First-principles data

Q: What does r2SCAN+SOC give for MnCo3 (Pmmn, No. 59)?
A: The μ₀M_spin is 2.24 T.
Experimentally, Co0.75Mn0.25 (alloy, Fm-3m) has a saturation moment per atom of 0.5 μB (magnetisation).

Q: What does r2SCAN+SOC give for Cr2S2BrCl (Pmm2)?
A: The μ₀M_spin is 0.55 T.

Q: What does r2SCAN+SOC give for Ba2Cu3O4F2 (I4/mmm, No. 139)?
A: The μ₀M_spin is 0.07 T.

Q: What does r2SCAN+SOC give for Ni8Ir (I4/mmm, No. 139)?
A: The μ₀M_spin is 0.83 T.

Q: What does r2SCAN+SOC give for FePd2Pt (P21/m, No. 11)?
A: The μ₀M_spin is 0.89 T.

Q: What does r2SCAN+SOC give for RbSnVCl6 (P312)?
A: The μ₀M_spin is 0.08 T.

Task: estimate the r2SCAN+SOC result for Y2Mn5Co12 (R-3m, No. 166).
Answer: μ₀M_spin 1.64 T

Task: estimate the r2SCAN+SOC result for LaFeGeN (P4/nmm, No. 129).
Answer: μ₀M_spin 0.39 T